Computed values

ScPoBr (space group Pmmn), neutral Po_Sc center, simulation box of 24 atoms by r2SCAN+D3(BJ) (remark: doubtful) => total spin moment ms of the cell 0.333 Bohr magnetons, highest spin moment of any atom 0.120 Bohr magnetons
K2Ba2US6 (space group C2/m) by r2SCAN+rVV10 shifted to the HSE06 gap => calculated absorption onset energy minus bandgap 0.37 eV, direct absorption edge (α = 10 μm⁻¹) 2.84 eV, α at 589 nm (direct transitions only) 0.00 per μm, ideal solar conversion efficiency of a 0.5 micron thick PV cell without phonon-assisted absorption 7.5 %
K2GeSe3 (space group P-1), mobile electrons by HSE06+SOC => thermoelectric power (TEP) at 300 K with doping of 1e+18 per cubic centimetre -567 uV/K, thermoelectric power (TEP) at 300 K with doping of 1e+19 per cubic centimetre -369 uV/K, thermoelectric power (TEP) at 300 K with doping of 1e+20 per cubic centimetre -179 uV/K, thermoelectric power (TEP) at 300 K with doping of 1e+21 per cubic centimetre -49 uV/K
LaScCu2Sn2 (space group P-3m1) by r2SCAN => C_abs/V of a small sphere in water (400–700 nm) 15 μm²/μm³, C_abs/V of a small sphere in water (700–1350 nm) 6.3 μm²/μm³
RbTbZnTe3 (space group Cmcm) by r2SCAN+rVV10 and r2SCAN => vibrational frequency with the highest IR intensity 106 cm⁻¹, absolute infrared intensity of the most intense band 247 km/mol, total infrared intensity 818 km/mol, highest LO frequency of the IR-active modes 196 cm⁻¹
Tl2HfSe3(10-1) slab (space group P2_1/m), Tl-terminated, with Se beneath by r2SCAN+rVV10 => surface energy σ 0.27 J/m²
CaMgCo4 (space group F-43m), +0.75% uniaxial deformation along [001] by PBEsol => magnetic moment per atom 0.92 μ_B/atom
Heusler Pd2HfIn by PBE0 => lattice parameter a 6.552 Å; vs expt.: a = 6.534 Å (polycrystal, powder X-ray diffraction)
PbO (space group P2_13) by r2SCAN => calculated density 9.39 g/cm3, decomposition energy (negative if stable) 60 meV/atom, cohesion energy 4.02 eV/atom; vs expt.: PbO (phase not stated): density 9.6 g/cm³, cohesive energy 3.428 eV per atom (298 K)
SrPb3YbSnTe6 (space group P3m1) by r2SCAN+rVV10 => calculated density 7.21 g/cm3, decomposition energy (negative if stable) 34 meV/atom, cohesion energy 3.58 eV/atom
MgLi2SiTe4 (space group I-42m), -2% uniaxial deformation along [100] by r2SCAN (remark: without LO-TO splitting) => ω_max(Γ) 385 cm⁻¹
La4Ni3O10 (space group Cmce) by r2SCAN+U => Im ε_inter at ħω = 0.5 eV 1.9, Im ε_inter at ħω = 0.75 eV 4.6, Im ε_inter at ħω = 1 eV 5.8, Im ε_inter at ħω = 1.25 eV 5.3, Im ε_inter at ħω = 1.5 eV 4.1, Im ε_inter at ħω = 2 eV 1.8
CaPtGe2 (space group Immm) by r2SCAN => calculated density 8.02 g/cm3, decomposition energy (negative if stable) -22 meV/atom, cohesion energy 4.67 eV/atom, DOS(EF) 0.29 per eV per atom
CsRbPbS2 (space group C2/m) by r2SCAN+rVV10 shifted to the HSE06 gap => calculated absorption onset energy minus bandgap 0.31 eV, direct absorption edge (α = 10 μm⁻¹) 3.52 eV, α at 589 nm (direct transitions only) 4.0 per μm, ideal solar conversion efficiency of a 0.5 micron thick PV cell without phonon-assisted absorption 19.8 %
Rh5InGa4 (space group P4/mmm) by r2SCAN => occupation n_4d per Rh atom 8.4, centre of gravity of the occupied Rh 4d states with respect to the Fermi energy -2.94 eV, occupation n_5s per In atom 0.9, centre of gravity of the occupied In 5s states with respect to the Fermi energy -7.07 eV, occupation n_5p per In atom 2.0, centre of gravity of the occupied In 5p states with respect to the Fermi energy -4.26 eV
BiMg2O2(PO4) (space group Pnma), O_i center by r2SCAN with HSE06 band edges (remark: further charges may be stable) => zero-phonon line for hole capture in charge state -1 2.88 eV, relaxation energy for hole capture in charge state -1 2.62 eV
KPrS2 (space group R-3m) by r2SCAN+rVV10 => first-neighbor distance r(Pr–S) 2.88 Å, first-neighbor distance r(K–S) 3.21 Å
Pd6GeSi2 (space group P-62m) by SevenNet-0 (machine-learned potential) (remark: doubtful: it relaxed to a cell whose proportions differ from the given one's by over 8%; without LO-TO splitting) => ω_max(Γ) 307 cm⁻¹
K2U2HfSe6 (space group C2/m) by r2SCAN+rVV10 => electronic density of states N(EF) with SO coupling 0.07 per eV per atom
Nb2V2W (space group Cmcm) by r2SCAN => V–V nearest-neighbor distance 2.49 Å, first-neighbor distance r(V–W) 2.65 Å, first-neighbor distance r(Nb–V) 2.70 Å, Nb–Nb nearest-neighbor distance 2.75 Å
V2NiSi2 (space group Immm) by PBEsol (remark: without LO-TO splitting) => ω_max(Γ) 548 cm⁻¹
Ba2CdBiAs (space group Cmc2_1) by MACE-MPA-0 (machine-learned potential) => average volume per atom 37.2 Å3/atom
NiRuAl2 (space group P4/mmm) by r2SCAN => Vzz(Ni) 0.99 ×10²¹ V/m², Ni quadrupolar asymmetry parameter ηQ 0.00, abs(CQ) for Ni 3.87 MHz, highest-frequency Ni NQR line 1.94 MHz, Vzz(Ru) -0.74 ×10²¹ V/m², Ru quadrupolar asymmetry parameter ηQ 0.00
CdI2-type HfS2, Ge_S center, dopant: Ge, 5.56% by rVV10 (remark: doubtful: the moment doesn't fit the electron count, so bands are partly filled on this k-mesh) => calculated energy gap between occupied and unoccupied states 0.000 eV